Compound	Symmetry	Case	Method	Remark	Result	experiment
YSc₂Ga₂	P4/mbm, #127	-	r²SCAN	-	Curie temperature 22 K; mean field temperature 39 K; Curie Weiss temperature 39 K; magnon bandwidth 336 meV	-
CaIn₂As₂(10-14) surface	R-3m, #166	In-terminated, with As beneath	r2SCAN+rVV10	-	tensile surface stress averaged over directions 0.2 N/m	-
3R-CuFeO₂	-	-	r2SCAN+U	-	net moment 0.00 μB/atom	saturation moment per atom = 1.25 μB (delafossite, rhombohedral, powder, in a saturating field, 8 K, pulsed-field magnetization)
YTaRu₂	Fm-3m, #225	-	Eliashberg theory (on r2SCAN's linear response, with PBEsol's spin-orbit correction)	-	Sommerfeld coefficient γ in r2SCAN, with any correction for spin-orbit coupling 1.43 mJ/(mol K²); superconducting temperature by anisotropic Eliashberg theory in r2SCAN, with any correction for spin-orbit coupling 0.0 K; electron-phonon coupling λ in r2SCAN, with any correction for spin-orbit coupling 0.10; superconducting temperature by isotropic Eliashberg theory in r2SCAN, with any correction for spin-orbit coupling 0.0 K; product of λ and the phonons' mean square energy 34.4 meV²; logarithmic mean energy of the phonons that couple in r2SCAN, with any correction for spin-orbit coupling 16.5 meV	-
Hf₂TiNi₃PdAs₄	Pm, #6	-	r²SCAN	-	elastic constant (C46) -0.7 GPa	-
TaNbPt₃S₂Se₈	Cm, #8	-	rev-vdW-DF2	-	volume 21.0 Å³/atom	-
HfGeSe	P4/nmm, #129	electrons	r2SCAN + SOC	The undoped crystal's own electrons and holes change the coefficient by 10 μV/K or more up to 10²⁰ per cm³ at 300 K, up to 10²¹ at 600 K and up to 10²¹ at 900 K, and the second set's often at heavier doping and lower temperature too. Those values, of which some even have their sign reversed, hang on the overlap, and on giving electrons and holes the same relaxation time. r2SCAN can close a real gap. HSE06 gives these bands no gap	Seebeck coefficient at 300 K (doping 1e+21 per cm³) -52 μV/K	-
Ge₇Si₂₅	P1, #1	holes	r2SCAN + SOC	The undoped crystal's own electrons and holes change the coefficient by 10 μV/K or more up to 10¹⁸ per cm³ at 600 K and up to 10¹⁹ at 900 K, and the second set's often at heavier doping and lower temperature too. Those values hang on the gap, and on giving electrons and holes the same relaxation time. r2SCAN usually makes a gap too narrow. HSE06 gives these bands a gap of 1.03 eV	highest power factor over relaxation time (with a coefficient of at least 100 microvolt per K, 300 K) 9.3 ×10¹⁰ W/(m K² s)	-
wurtz-stannite AgCd₂GaS₄	-	substitutional Ge on the S site (site 1 of 3), 1/16 substitution	evGW0@r2SCAN	doubtful	theoretical widest gap near the Fermi level 1.132 eV	undoped AgCd2GaS4 (Pmn21): band gap = 2.28 eV (single crystal, 297 K, optical absorption edge)
SrTiO₃	P2₁/m, #11	-	r²SCAN	-	bulk modulus 77 GPa	SrTiO3 (Pm-3m): bulk modulus = 179 GPa
Mg₂Zn₃CdSe₂Te₄	C2, #5	-	GGA-PBEsol	-	hole mass (harmonic mean over directions) 0.256 m_e; shear modulus (Hill average) 17.76 GPa; Young's modulus (Hill average) 47.32 GPa; highest zone-centre vibration of the computed cell 281.9 cm⁻¹; energy of mixing from MgZn2SeTe2 and MgCd2SeTe2 in the Imm2 structure 4.893 meV/atom; Poisson's ratio (Hill average) 0.332	-
C₈H₁₆N₂O₈S₂	P-1, #2	P = 4 GPa	DD-RSH-CAM	-	theoretical band gap 6.39 eV	-
Sr7Zr(BO3)6	R-3	-	r²SCAN	-	mean Bader basin volume (Sr) 17.0 Å³; mean Bader basin volume (Zr) 9.8 Å³; mean Bader basin volume (B) 1.6 Å³; mean Bader basin volume (O) 16.0 Å³	-
UCo4Sn	F-43m	-	r²SCAN	-	wavelength (dip in reflectance) 490 nm; reflectance (dip in reflectance) 53 %	-
TlBiTe₂	R-3m, #166	-	HSE06+D3	-	theoretical band gap 0.52 eV	-
Y3WO6(BO3)	P63	at 600 K	r²SCAN	-	lattice thermal conductivity 1.6 W/(m K); isotopically pure lattice thermal conductivity 1.7 W/(m K); lattice thermal conductivity in 100 nm grains 1.5 W/(m K); lattice thermal diffusivity 0.52 mm²/s; isochoric heat capacity 3.14 MJ/(m³ K); heat capacity weighted anharmonic linewidth percent of frequency 5.6	-